DFT results

| formula | symmetry | case | method | low-frequency dielectric constant | measured |
|---|---|---|---|---|---|
| magnesium orthovanadate (Mg₃V₂O₈) | Cmce | (001)-plane biaxial strain: -0.5% | DFT (r2SCAN) | 8.8 | unstrained Mg3V2O8 (Cmce): static permittivity = 9.59 (polycrystal, microwave measurement at 13.69 GHz) |
| GaZn₂CuTe₄ | I4̄2m | - | r2SCAN+rVV10 | 11.5 | - |
| Zn₂MgO₃ | Imm2 | - | DFT (r2SCAN) | 7.6 | - |
| PuCrO₃ | Pnma | - | r2SCAN+U and HSE06 | 21.4 | - |
| SnCdLi₂S₄ | Pmn2₁ | - | DFT (r2SCAN) | 7.5 | - |
| TiZr₂O₆ | P4₂/mnm | - | DFT (r2SCAN) | 77.8 | - |
| CdCa₂SO₆ | R3̄ | - | DFT (PBEsol) | 17.9 | - |
| WLu₂O₆ | P2₁2₁2₁ | - | DFT (r2SCAN) | 18.1 | - |